{"compound": "α-CdP2", "system": "-1% uniaxial strain parallel to [010]", "method": "GGA-PBEsol", "wavenumber of the lowest-lying optical phonon at the Brillouin zone centre (negative if imaginary) [cm^-1]": 56.53, "mean high-frequency relative permittivity": 10.05, "mean long-wavelength refractive index": 3.170, "experiment": "unstrained CdP2 (P43212): refractive index 3.422 (single crystal, at 632.8 nm, in the basal plane, 293 K); unstrained CdP2 (tetragonal): electronic permittivity 7.7 (single crystal, along c, 300 K, infrared reflectivity oscillator fit)"}